Calculations on CaInMo2O8 in I-4, tetragonal with r²SCAN+U yield a mean atomic volume of 12.1 Å³ per atom.

Calculations on AlGaMnO4 in Cmcm, orthorhombic with r²SCAN+U yield an average Bader volume of Mn of 9.8 Å^3, an average Bader volume of Ga of 8.8 Å^3, an average Bader volume of Al of 3.6 Å^3 and an average Bader volume of O of 14.1 Å^3.

Calculations on AsBaCuS4 in I-4, tetragonal with r²SCAN and r²SCAN+rVV10 (remark: signs depend on the cell's orientation) yield an ionic part of the EO coefficient r51 of 4.28 pm/V, an ionic part of the EO coefficient r41 of 5.66 pm/V, an ionic part of the EO coefficient r13 of 1.27 pm/V and an ionic part of the EO coefficient r63 of 0.25 pm/V.

With WC, we obtain for AlGaNP in R3m, rhombohedral a mean atomic volume of 15.5 Å³ per atom.

With r²SCAN, we obtain for ordered Hg0.5Zn0.5S in P-4m2, tetragonal (remark: signs depend on the cell's orientation) an ionic part of the EO coefficient r51 of 8.11 pm/V and an ionic part of the EO coefficient r13 of 1.58 pm/V.

With r²SCAN, we obtain for AgCaSr2 in Pnma, orthorhombic an electric field gradient Vzz at Sr of 1.91 ×10²¹ V/m², a ηQ(Sr) of 0.78, an unsigned quadrupole coupling constant (QCC) of Sr of 14.1 MHz, a highest pure quadrupole resonance frequency of strontium of 2.23 MHz, an electric field gradient Vzz at Ca of -1.75 ×10²¹ V/m² and a ηQ(Ca) of 0.25.

Calculations on ClFGe in P1, triclinic with r²SCAN+rVV10 shifted to the HSE06 gap yield a long-wavelength index of refraction of 1.89, an optical dielectric constant of 3.56, a refractive index n (λ = 589 nm) of 1.94, a double refraction at long wavelengths of 0.243, a birefringence at a wavelength of 589 nm of 0.275 and an Abbe number of 25.

With HSE, we obtain for AsBa3Na3P2 in P-62m, hexagonal a calculated direct band gap of 1.54 eV and a calculated electronic band gap Eg with SOC included of 1.54 eV.

Calculations on Zr3NiO in Cmcm with r²SCAN yield a Zr phonon band center of 164 cm-1, a Ni phonon band center of 150 cm-1 and an O phonon band center of 382 cm-1.

With GGA-PBEsol, we obtain for a (10-10) surface slab of AuCu5 (~12 Å slab cut parallel to {11-20} of the hexagonal parent structure, with Zn occupying the outermost Cu sites) a mean nearest-neighbour distance of 2.537 Å, a thickness between the outermost atoms of 10.46 Å and a nearest-neighbour separation between a substitutional atom and the host film of 2.518 Å.

Calculations on a F-on-Te substitution (FTe) in PtSnTe in Pca2_1, orthorhombic (at the defect's most favorable μ limit) with r²SCAN with HSE06 band edges (remark: further charges may be stable) yield an E_f(q = +1, EF = E_VBM) of 1.10 eV and an E_f(q = 0, EF = E_VBM) of 1.26 eV.

Calculations on Pd dopant on the interfacial Ni site of the NiSi(101)/Si(111) contact (1.95×10¹⁴ atoms/cm²) with r²SCAN (remark: a nearly equal site gives another shift; an idealized interface; this method failed its lab check) yield an electron barrier height of 0.37 eV and a hole barrier height of 0.41 eV.

With r²SCAN, we obtain for C2TaZr in R-3m, rhombohedral (2:2 superlattice) a density ρ of 10.24 g/cm3, a mean nearest-neighbour distance of 2.272 Å, a unit cell dimension a of 3.237 Å, a unit-cell parameter c of 31.78 Å, a mean separation ⟨d⟩ between tantalum and its 6 closest neighbors of 2.251 Å and a mean separation ⟨d⟩ between zirconium and its 6 closest neighbors of 2.331 Å.

With HSE, we obtain for ordered Na1.5Li0.5USe3 in C2/m, monoclinic a calculated Eg of 2.26 eV.

With r²SCAN+rVV10, we obtain for Tl(0001) on TiO2(110) (brookite structure) a separation between the metal and substrate slabs of 2.20 Å.

With r²SCAN+rVV10, we obtain for K4TlCe3Se8 in R-3m a density of states at the Fermi level of 1.01 per eV per atom.

With r²SCAN+rVV10 shifted to the HSE06 gap, we obtain for La2NaPaSe6 in R3, rhombohedral a lowest photon energy with direct absorption coefficient α_dir ≥ 1 μm⁻¹ of 2.92 eV, a calculated onset–gap separation (E_onset − E_gap) of 0.05 eV, a lowest photon energy with direct absorption coefficient α_dir ≥ 10 μm⁻¹ of 3.16 eV, a 589 nm absorption coefficient due to k-conserving transitions of 0.00 per μm and an ideal solar cell efficiency for a 0.5 μm thick absorber with direct absorption only of 5.0 %.

With r²SCAN, we obtain for the HfSi/Si(110) interface an interfacial energy σ of 1.43 J/m2.

Calculations on the (02-1) surface of Ag5Cd4Li in P-1, triclinic with the study of adsorption in HSE06+D4 (starting from r²SCAN's structures) yield a ΔE_ads(CO) at the HSE06-D4 level of -0.50 eV.

Calculations on monoclinic hafnium(IV) oxide in P2_1/c, monoclinic (using the r²SCAN-relaxed structure) with HSE06 with spin-orbit coupling yield a calculated direct band gap of 5.76 eV. When it is measured, the smallest direct gap is 5.61 eV (monoclinic, powder, 300 K, diffuse reflectance).

With r²SCAN, we obtain for Ag4FO in P2/m, monoclinic a calculated Eg of 0.00 eV.

Calculations on AgAmFr2I6 in Fm-3m, cubic with r²SCAN+rVV10 yield a formation energy of -1.31 eV atom⁻¹.

With r²SCAN with HSE06 band edges, we obtain for a N-on-O substitution (NO) in Bi7Nb3O18 in P1, triclinic (Wyckoff site 1a, (x, y, z) = (0.24, 0.07, 0.16), atomic chemical potentials minimizing the defect formation energy) an E_f(q = -1, EF = E_VBM) of 4.57 eV.

Calculations on Al2TeO6 in P-31m with PET-OMat-S+D3(BJ) (machine-learned potential) yield a lowest Γ-point phonon frequency excluding acoustic modes (imaginary reported as negative) of 259.8 cm-1.